Benchmark for rock-salt TaC (Fm-3m)

Electron-phonon coupling
- calculated, r²SCAN: 0.978
- calculated, GGA-PBEsol: 0.763
- calculated, Eliashberg theory (on r²SCAN's linear response, with PBEsol's spin-orbit correction): 0.98
- calculated, linear response in r²SCAN: 0.96
- calculated, linear response in PBEsol: 0.75
- calculated, PBEsol+SOC: 0.77
- lab: 0.65 (rock salt, powder, by McMillan's formula, specific heat and Tc with McMillan formula)
- lab: 0.62

Heat capacity at 300 K
- calculated, PET-OMAD-S (machine-learned potential): 37.08 J/(K mol TaC)
- calculated, r²SCAN, quasi-harmonic to first order, at constant pressure, with the electrons' part, if any: 38 J/(K mol TaC)
- calculated, r²SCAN: 38 J/(K mol TaC)
- calculated, GGA-PBEsol: 37.28 J/(K mol TaC)
- calculated, DFT-LDA: 37.16 J/(K mol TaC)
- calculated, GGA-PBE: 38.04 J/(K mol TaC)
- lab: 8.76 cal/(mol K) (heat capacity, 298.15 K, low-temperature calorimetry)

Density
- calculated, r²SCAN: 14.43 g/cm³
- calculated, DFT-LDA: 14.91 g/cm³
- calculated, GGA-PBE: 14.28 g/cm³
- calculated, GGA-PBEsol: 14.64 g/cm³
- calculated, r²SCAN+rVV10: 14.5 g/cm³
- lab: 14.53 g/cm³ (rock-salt (B1), X-ray diffraction)
- lab: 14.5 g/cm³ (cubic, 293 K)
- lab: 14.3 g/cm³ (face-centred cubic)
- lab: 14.48 g/cm³ (theoretical density)

Formation energy
- calculated, HSE06+D3: -0.771 eV/atom
- calculated, GGA-PBEsol: -0.676 eV/atom
- calculated, r²SCAN: -0.688 eV/atom
- calculated, optB86b-vdW: -0.678 eV/atom
- calculated, HSE: -0.714 eV/atom
- calculated, GGA-PBE: -0.647 eV/atom
- calculated, rev-vdW-DF2: -0.668 eV/atom
- calculated, vdW-DF-cx: -0.706 eV/atom
- calculated, BEEF-vdW, with its ensemble's spread: -0.573 eV/atom
- calculated, r²SCAN+D4: -0.705 eV/atom
- calculated, r²SCAN+D3(BJ)-ATM: -0.75 eV/atom
- calculated, r²SCAN0: -0.752 eV/atom
- calculated, OFR2: -0.68 eV/atom
- calculated, DFT-LDA: -0.689 eV/atom
- lab: -142.7 kJ/mol, or -0.73936 eV/atom (formation enthalpy, 298.15 K)
- lab: -146.5 kJ/mol, or -0.7592 eV/atom (formation enthalpy, 298 K)
- lab: -35 kcal/mol, or -0.759 eV/atom (formation enthalpy, 298 K)
- lab: -34.3 kcal/mol, or -0.744 eV/atom (formation enthalpy, 298 K)

Resistivity at 300 K
- calculated, the Boltzmann equation for a metal (on r²SCAN's electron-phonon coupling, with PBEsol's spin-orbit correction): 19.83 μΩ cm
- calculated, GGA-PBEsol: 15.03 μΩ cm
- calculated, PBEsol+SOC: 15 μΩ cm
- calculated, r²SCAN: 19.84 μΩ cm
- lab: 30 μΩ cm (fcc, 293 K)
- lab: 25 μΩ cm (295 K, handbook value)
- lab: 24 μΩ cm (cubic face-centered)

C12
- calculated, r²SCANh: 132 GPa
- calculated, HSE06+D3: 124 GPa
- calculated, GGA-PBE: 126.1 GPa
- calculated, GGA-PBEsol: 131.5 GPa
- calculated, vdW-DF-cx: 125 GPa
- calculated, DFT-LDA: 134.1 GPa
- calculated, LAK: 130.6 GPa
- calculated, r²SCAN+rVV10: 134 GPa
- calculated, PBE0: 124 GPa
- calculated, MS2: 130 GPa
- calculated, r²SCAN+D3: 133 GPa
- calculated, HSE: 130.9 GPa
- calculated, r²SCAN: 136 GPa
- calculated, r²SCAN0: 130 GPa
- lab: 150 GPa (B1, single crystal, neutron data)

Cohesive energy
- calculated, r²SCAN: 8.47 eV/atom
- calculated, r²SCAN+rVV10: 8.75 eV/atom
- calculated, GGA-PBE: 8.59 eV/atom
- calculated, the RPA on formation and cohesion (on r²SCAN's orbitals): 8.31 eV/atom
- calculated, RPA, on the r²SCAN structure: 8.31 eV/atom
- lab: 8.485 eV per atom (NaCl-type)
- lab: 8.49 eV per atom (NaCl type)

Thermal expansion at 300 K
- calculated, r²SCAN: 6.2 10⁻⁶/K
- calculated, GGA-PBEsol: 5.17 10⁻⁶/K
- calculated, GGA-PBE: 5.973 10⁻⁶/K
- calculated, DFT-LDA: 5.199 10⁻⁶/K
- calculated, PET-OMAD-S (machine-learned potential): 6.095 10⁻⁶/K
- calculated, r²SCAN, quasi-harmonic to first order: 6 10⁻⁶/K
- lab: 6.3 10⁻⁶/K (mean)
- lab: 6.61 10⁻⁶/K (face-centred cubic)
- lab: 6.04 10⁻⁶/K (B1)
- lab: 6.6 10⁻⁶/K (NaCl type)

C44
- calculated, vdW-DF3-opt2: 178 GPa
- calculated, HSE: 202 GPa
- calculated, GGA-PBEsol: 182.7 GPa
- calculated, CHGNet 0.3.0 (machine-learned potential): 49.39 GPa
- calculated, GGA-PBE: 178.7 GPa
- calculated, SevenNet-l3i5 (machine-learned potential): 113.1 GPa
- calculated, DFT-LDA: 189 GPa
- calculated, rVV10: 166.4 GPa
- calculated, PBE0: 197 GPa
- calculated, r²SCAN: 191 GPa
- calculated, revTPSS: 180 GPa
- calculated, optB88-vdW: 175 GPa
- calculated, vdW-DF2: 158 GPa
- calculated, WC: 180.4 GPa
- lab: 153 GPa (B1, single crystal, ultrasonics)
- lab: 190 GPa (B1, single crystal, neutron data)

Plasma energy
- calculated, DFT-LDA: 8.245 eV
- calculated, r²SCAN+SOC: 8.412 eV
- calculated, the bands' velocities (r²SCAN, with PBEsol's spin-orbit correction): 8.4 eV
- calculated, optB86b-vdW: 8.198 eV
- calculated, r²SCAN, from the Fermi surface: 8.48 eV
- calculated, GGA-PBEsol: 8.293 eV
- calculated, r²SCAN+rVV10: 8.443 eV
- calculated, PW91: 8.11 eV
- calculated, SCAN: 8.521 eV
- calculated, r²SCAN: 8.44 eV
- calculated, GGA-PBE: 8.163 eV
- calculated, WC: 8.273 eV
- calculated, N12: 8.392 eV
- calculated, PBEsol+SOC: 8.3 eV
- lab: 7.9 eV (fit to optical phase data)